First-principles data

At the HSE06 level, ScW₅ in Cmmm shows a V/N of 16.3 Å³ per atom.
According to r²SCAN+D3(BJ), In₂TaNbO₈ in P2 ((010)-plane biaxial strain: +1.5%) has a lowest zone-center optical phonon frequency (negative if imaginary) of 112.9 1/cm, a mean electronic dielectric constant ε_∞ of 4.695 and a direction-averaged n(0) of 2.167.
At the r²SCAN+SOC level, HoP₅ in P2₁/m (remark: The undoped crystal's own electrons and holes change the coefficient by 10 μV/K or more up to 10¹⁹ per cm³ at 600 K and up to 10²⁰ at 900 K, and the second set's often at heavier doping and lower temperature too. Those values, of which some even have their sign reversed, hang on the gap, and on giving electrons and holes the same relaxation time. r2SCAN usually makes a gap too narrow. In the DFT code and without spin-orbit coupling, HSE06 gives these bands a gap of 0.67 eV) shows a Seebeck coefficient α (undoped, direction of maximum σ, T = 300 K) of -133 μV/K, a Seebeck coefficient α (undoped, direction of maximum σ, T = 600 K) of -109 μV/K, a Seebeck coefficient α (undoped, direction of maximum σ, T = 900 K) of -109 μV/K, a Seebeck coefficient S of the undoped material at 300 K along the axis of second-highest conductivity of -361 μV/K, a Seebeck coefficient S of the undoped material at 600 K along the axis of second-highest conductivity of -254 μV/K and a Seebeck coefficient S of the undoped material at 900 K along the axis of second-highest conductivity of -215 μV/K.
At the r²SCAN+U level, NaFe₃Al₆Si₆O₂₁(BO₃)₃F in R3m shows a B-site V_zz of 2.89 ×10²¹ V/m², a boron electric field gradient (EFG) asymmetry parameter of 0.06, a magnitude of the B quadrupole coupling constant of 2.83 MHz, a position of the highest-frequency peak in the boron NQR spectrum of 1.42 MHz, a F-site V_zz of -2.41 ×10²¹ V/m² and a fluorine electric field gradient (EFG) asymmetry parameter of 0.08.
According to r²SCAN+rVV10 with HSE06 band edges, the trigonal AgScSe₂(0001)/trigonal Pd₃P₂S₈(0001) heterojunction has a hole barrier from AgScSe₂ into Pd₃P₂S₈ of 2.12 eV and an electron barrier from Pd₃P₂S₈ into AgScSe₂ of 0.94 eV.
At the r²SCAN level, Rh₅Sn in Cmmm (remark: metallic, and in good metals electrons carry most of the heat) shows a ratio of bulk modulus to shear modulus of 2.36, a longitudinal sound velocity v_L of 5.61 km s⁻¹, a transverse wave speed c_T of 2.92 km s⁻¹, a Debye velocity of 3.27 km s⁻¹, a θ_D of 398 K and a minimum phonon thermal conductivity of 1.1 W/(m K).
According to r²SCAN, Pt₆ZnGa in P4/mmm has a platinum 5d density of states at the Fermi energy per eV per platinum atom of 0.82, a zinc 3d density of states at the Fermi energy per eV per zinc atom of 0.014, a gallium 4s density of states at the Fermi energy per eV per gallium atom of 0.20 and a gallium 4p density of states at the Fermi energy per eV per gallium atom of 0.12.
According to SCAN+rVV10, black P (under uniaxial strain of -1.5% in the [100] direction) has a V/N of 19.5 Å³ per atom. When unstrained P (Cmce) is measured, the volume is 19.03 Å³/atom (293 K, diffraction).
According to r²SCAN, Na₇O₂At₃ in I4/mmm has a DOS effective mass m_d* of the conduction band of 0.23 m_0, a 300 K effective density of conduction-band states N_C of 2.8e+18 cm^-3, an energy offset of the second conduction band from the first of 1.38 eV, a hole effective mass m_p* of 6.1 m_0, a density-of-states mass m_d* for holes of 7.4 m_0 and an effective valence band density of states (300 K) of 5e+20 cm^-3.
According to r²SCAN, Ba₃Co₄Si₁₆ in I4/mmm has an imaginary part of the interband dielectric function at 0.5 eV of 83, an imaginary part of the interband dielectric function at 0.75 eV of 72, an imaginary part of the interband dielectric function at 1 eV of 44, an imaginary part of the interband dielectric function at 1.25 eV of 23, an imaginary part of the interband dielectric function at 1.5 eV of 23 and an imaginary part of the interband dielectric function at 2 eV of 20.
At the r²SCAN+SOC level, RhSbS4 in C2/m (remark: The undoped crystal's own electrons and holes change the coefficient by 10 μV/K or more up to 10¹⁸ per cm³ at 900 K, and the second set's often at heavier doping and lower temperature too. Those values hang on the gap, and on giving electrons and holes the same relaxation time. r2SCAN usually makes a gap too narrow. HSE06 gives these bands a gap of 1.69 eV) shows a Seebeck coefficient α (undoped, direction of maximum σ, T = 600 K) of 609 μV/K, a Seebeck coefficient α (undoped, direction of maximum σ, T = 900 K) of 444 μV/K, a Seebeck coefficient S of the undoped material at 900 K along the axis of second-highest conductivity of -317 μV/K, an intrinsic Seebeck coefficient along the least conductive principal axis at 600 K of 402 μV/K and an intrinsic Seebeck coefficient along the least conductive principal axis at 900 K of 487 μV/K.
At the r²SCAN+rVV10 with HSE06 band edges level, a substitutional Dy impurity at the In site in indium sesquiselenide in Imm2, no. 44 (in the growth that favours it most) shows a ΔE_f(q = +1) with the Fermi energy at the VBM of 1.37 eV and a ΔE_f(q = 0) with the Fermi energy at the VBM of 1.49 eV.
According to r²SCAN, IrPt₃ in P4/nmm has a CIE L* of 90, a CIE 1976 a* coordinate of 1, a CIE 1976 b* coordinate of 3 and a CIELAB chroma C* of 3.
At the PET-MAD-S 1.6 (machine-learned potential) level, Na₂LiGaF₆ in Fm-3m shows a longitudinal wave speed c_L in a polycrystal of 5.593 km s⁻¹, a transverse sound velocity v_t of the polycrystalline aggregate of 3.178 km s⁻¹ and a θ_D from the mean sound velocity of 470.3 K.
According to r²SCAN+rVV10, Ba₂GaGeN in P2₁/m has a per-axis rms displacement of Ba atoms from equilibrium at 298 K of 0.102 Å, a per-axis rms displacement of Ga atoms from equilibrium at 298 K of 0.097 Å, a per-axis rms displacement of Ge atoms from equilibrium at 298 K of 0.104 Å and a per-axis rms displacement of N atoms from equilibrium at 298 K of 0.112 Å.
According to r²SCAN, La₂Ru₂Ga₂B in C2/m has a reflectance at 450 nm of 48 %, a reflectance at 550 nm of 47 %, a reflectance at 633 nm of 47 % and a reflectance at 650 nm of 47 %.
According to HSE06, BaSn₂Sb₂ in R-3m has a computed E_gap of 0.00 eV.
At the r²SCAN shifted to the HSE06 gap level, NaNpS₂ in I4₁/amd shows a refractive index n (λ → ∞) of 2.60, an ion-clamped dielectric constant of 6.75, an index of refraction at 589 nm of 2.39, a birefringence Δn at long wavelengths of 0.334, a Δn(589 nm) of 0.760 and a threshold energy for direct absorption of 1 per micrometer of 1.37 eV.
According to r²SCAN, Cs₂TiO₃ in Cmcm has an energy separation between the two highest valence bands of 0.03 eV.
At the r²SCAN level, La₃CuAl in C2/m shows a bulk modulus of 40 GPa.
According to r²SCAN, TlAs₂O₆ in P-31m has a per-axis rms displacement of Tl atoms from equilibrium at 298 K of 0.116 Å, a per-axis rms displacement of As atoms from equilibrium at 298 K of 0.067 Å and a per-axis rms displacement of O atoms from equilibrium at 298 K of 0.081 Å.
At the r²SCAN level, Lu2O2Se in P63/mmc shows a conduction-band effective mass of 0.46 m_0.
At the r²SCAN+rVV10 level, ZrCl3 in C2/m shows a mean vibrational wavenumber of the Zr sublattice of 180 1/cm and a mean vibrational wavenumber of the Cl sublattice of 188 1/cm.
According to r²SCAN+U, Ba₂FeO₄ in Pnma has a barium 5p occupation number per atom of 5.9, a centroid of the occupied Ba 5p PDOS (E_VBM = 0) of -11.17 eV, an iron 3d occupation number per atom of 5.8, a centroid of the occupied Fe 3d PDOS (E_VBM = 0) of -4.78 eV, an oxygen 2p occupation number per atom of 5.2 and a centroid of the occupied O 2p PDOS (E_VBM = 0) of -2.16 eV.
At the PBEsol+SOC level, Eu4Sb2O in I4/mmm shows a net magnetic moment μ of 3.97 μB per atom.
According to r²SCAN, Ni4Pt3 in Immm has a volume scaling exponent of the magnetic moment of 0.94 and a bulk modulus of elasticity of 229 GPa.
At the r²SCAN level, Ca₂NbIr₄Ge₃ in P-4m2 shows a ρλ along the worst axis of 78.3 ×10⁻¹⁶ Ω m².
At the r²SCAN level, LaNiZn₃ in Cmcm (remark: metallic, and in good metals electrons carry most of the heat) shows a ratio of bulk modulus to shear modulus of 4.46, a longitudinal sound velocity v_L of 3.82 km s⁻¹, a transverse wave speed c_T of 1.59 km s⁻¹, a Debye velocity of 1.80 km s⁻¹, a θ_D of 204 K and a minimum phonon thermal conductivity of 0.56 W/(m K).
According to r²SCAN, LaZrCo in P4/nmm has a V/N of 22.2 Å³ per atom.
At the HSE06 level, CdSnGeZnO4 in Pm shows a computed E_gap of 1.53 eV.
At the r²SCAN+rVV10 with HSE06 band edges level, a bilayer with LaOCl on top of MoTeS (remark: this method failed a lab check: barrier for holes) shows a hole barrier from MoTeS into LaOCl of 1.81 eV.
At the r²SCAN+rVV10 level, P63/mmc Mg(0001) on Fm-3m Ca(111) shows an ideal work of separation (W_sep) of 1.21 J/m^2, a minimum interfacial distance of 3.17 Å and a work function difference (Mg minus Ca) of 0.731 eV.